Computed values

[r²SCAN+U] VO2 (vanadium dioxide) (I4/m, No. 87), at 300 K: lattice thermal conductivity (a) = 8.8 W/(m K), lattice thermal conductivity (b) = 8.8 W/(m K), lattice thermal conductivity (c) = 20 W/(m K); vs measured: VO2 (P21/c): thermal conductivity = 3.5 W/(m K) (polycrystal, 99% dense, 295 K, laser flash)
[DFT-r2SCAN] SnCu2SeS2 (Cmc21, No. 36), at 300 K: lattice thermal conductivity (a) = 4.4 W/(m K), lattice thermal conductivity (b) = 5.0 W/(m K), lattice thermal conductivity (c) = 5.4 W/(m K)
[DFT-r2SCAN] RhSbSe (P213, No. 198), at 300 K: lattice thermal conductivity = 16 W/(m K), isotopically pure lattice thermal conductivity = 17 W/(m K), lattice thermal conductivity in 100 nm grains = 8.5 W/(m K), lattice thermal diffusivity = 8.3 mm²/s, isochoric heat capacity = 1.94 MJ/(m³ K), heat capacity weighted anharmonic linewidth percent of frequency = 0.25
[r²SCAN+U] VMgSrF6 (P-31c, No. 163), at 300 K: lattice thermal conductivity = 4.1 W/(m K), isotopically pure lattice thermal conductivity = 4.1 W/(m K), lattice thermal conductivity in 100 nm grains = 3.1 W/(m K), lattice thermal diffusivity = 1.7 mm²/s, isochoric heat capacity = 2.47 MJ/(m³ K), heat capacity weighted anharmonic linewidth percent of frequency = 2.4
[r²SCAN+rVV10] BN (boron nitride) (P-6m2, No. 187), at 600 K: lattice thermal conductivity (a) = 190 W/(m K), lattice thermal conductivity (b) = 190 W/(m K), lattice thermal conductivity (c) = 3.4 W/(m K)
[r²SCAN+U] CrMnF4 (P21/c, No. 14), at 300 K: lattice thermal conductivity = 3.4 W/(m K), isotopically pure lattice thermal conductivity = 3.4 W/(m K), lattice thermal conductivity in 100 nm grains = 3.0 W/(m K), lattice thermal diffusivity = 1.3 mm²/s, isochoric heat capacity = 2.75 MJ/(m³ K), heat capacity weighted anharmonic linewidth percent of frequency = 4.5
[r²SCAN+U] alpha-iron(II) sulfate, at 300 K: lattice thermal conductivity (a) = 6.8 W/(m K), lattice thermal conductivity (b) = 5.0 W/(m K), lattice thermal conductivity (c) = 4.9 W/(m K)
[r²SCAN+U] Ni2Co(PO4)2 (P21), at 300 K: lattice thermal conductivity (a) = 5.1 W/(m K), lattice thermal conductivity (b) = 7.8 W/(m K), lattice thermal conductivity (c) = 5.0 W/(m K)
[DFT-r2SCAN] BeZnS2 (P3m1, No. 156), at 600 K: lattice thermal conductivity (a) = 13 W/(m K), lattice thermal conductivity (b) = 13 W/(m K), lattice thermal conductivity (c) = 10 W/(m K)
[DFT-r2SCAN] luzonite-type In0.25Ga0.75P (P-43m, No. 215), at 600 K: lattice thermal conductivity = 24 W/(m K), isotopically pure lattice thermal conductivity = 25 W/(m K), lattice thermal conductivity in 100 nm grains = 8.7 W/(m K), lattice thermal diffusivity = 13 mm²/s, isochoric heat capacity = 1.86 MJ/(m³ K), heat capacity weighted anharmonic linewidth percent of frequency = 1.1
[r²SCAN+U] FeEuTeO6 (P-31c, No. 163), at 300 K: lattice thermal conductivity (a) = 5.9 W/(m K), lattice thermal conductivity (b) = 5.9 W/(m K), lattice thermal conductivity (c) = 5.6 W/(m K)
[r²SCAN+rVV10] HgAg2GeTe4 (I-4, No. 82), at 300 K: lattice thermal conductivity (a) = 0.44 W/(m K), lattice thermal conductivity (b) = 0.44 W/(m K), lattice thermal conductivity (c) = 0.31 W/(m K)
[r²SCAN+rVV10] Ba6Te5Se (C2/m, No. 12), at 600 K: lattice thermal conductivity = 2.3 W/(m K), isotopically pure lattice thermal conductivity = 2.3 W/(m K), lattice thermal conductivity in 100 nm grains = 1.8 W/(m K), lattice thermal diffusivity = 2.3 mm²/s, isochoric heat capacity = 0.98 MJ/(m³ K), heat capacity weighted anharmonic linewidth percent of frequency = 2.7
[DFT-r2SCAN] Ag2MgGeS4 (I-4), at 300 K: lattice thermal conductivity = 0.67 W/(m K), isotopically pure lattice thermal conductivity = 0.68 W/(m K), lattice thermal conductivity in 100 nm grains = 0.59 W/(m K), lattice thermal diffusivity = 0.40 mm²/s, isochoric heat capacity = 1.68 MJ/(m³ K), heat capacity weighted anharmonic linewidth percent of frequency = 5.1
[r²SCAN+rVV10] CdAg2SiTe3Se (Cm, No. 8), at 300 K: lattice thermal conductivity (a) = 0.63 W/(m K), lattice thermal conductivity (b) = 0.60 W/(m K), lattice thermal conductivity (c) = 0.50 W/(m K)
[DFT-r2SCAN] ZnNaKP2O7 (P21/c, No. 14), at 300 K: lattice thermal conductivity (a) = 1.0 W/(m K), lattice thermal conductivity (b) = 0.86 W/(m K), lattice thermal conductivity (c) = 0.72 W/(m K)
[DFT-r2SCAN] Cu3Zn(OH)6Cl2 (R-3m), at 300 K: lattice thermal conductivity = 5.6 W/(m K), isotopically pure lattice thermal conductivity = 5.6 W/(m K), lattice thermal conductivity in 100 nm grains = 3.9 W/(m K), lattice thermal diffusivity = 2.2 mm²/s, isochoric heat capacity = 2.48 MJ/(m³ K)
[DFT-r2SCAN] KPtIO6 (P312), at 300 K: lattice thermal conductivity = 8.2 W/(m K), isotopically pure lattice thermal conductivity = 8.3 W/(m K), lattice thermal conductivity in 100 nm grains = 5.5 W/(m K), lattice thermal diffusivity = 4.2 mm²/s, isochoric heat capacity = 1.97 MJ/(m³ K), heat capacity weighted anharmonic linewidth percent of frequency = 1.2
[r²SCAN+rVV10] Cd2GeSiAs4 (I-4, No. 82), at 300 K: lattice thermal conductivity = 6.9 W/(m K), isotopically pure lattice thermal conductivity = 6.9 W/(m K), lattice thermal conductivity in 100 nm grains = 2.8 W/(m K), lattice thermal diffusivity = 4.3 mm²/s, isochoric heat capacity = 1.58 MJ/(m³ K), heat capacity weighted anharmonic linewidth percent of frequency = 1.2
[DFT-r2SCAN] SmBO3 (samarium borate) (P-1, No. 2), at 300 K: lattice thermal conductivity (a) = 3.4 W/(m K), lattice thermal conductivity (b) = 3.2 W/(m K), lattice thermal conductivity (c) = 3.4 W/(m K)
[r²SCAN+rVV10] AcSI (R-3m, No. 166), at 600 K: lattice thermal conductivity = 1.3 W/(m K), isotopically pure lattice thermal conductivity = 1.3 W/(m K), lattice thermal conductivity in 100 nm grains = 1.1 W/(m K), lattice thermal diffusivity = 1.2 mm²/s, isochoric heat capacity = 1.08 MJ/(m³ K), heat capacity weighted anharmonic linewidth percent of frequency = 2.6
[DFT-r2SCAN] HfSnO4 (I-4m2), at 300 K: lattice thermal conductivity (a) = 25 W/(m K), lattice thermal conductivity (b) = 25 W/(m K), lattice thermal conductivity (c) = 12 W/(m K)
[r²SCAN+rVV10] NiTaS5 (Cmcm, No. 63), at 600 K (remark: metallic, and in good metals electrons carry most of the heat; the lattice part leaves out scattering by electrons, so may be too high): lattice thermal conductivity (a) = 11 W/(m K), lattice thermal conductivity (b) = 1.3 W/(m K), lattice thermal conductivity (c) = 5.3 W/(m K)
[DFT-r2SCAN] Sm2BaO4 (Pnma, No. 62), at 600 K: lattice thermal conductivity (a) = 1.7 W/(m K), lattice thermal conductivity (b) = 3.2 W/(m K), lattice thermal conductivity (c) = 1.5 W/(m K)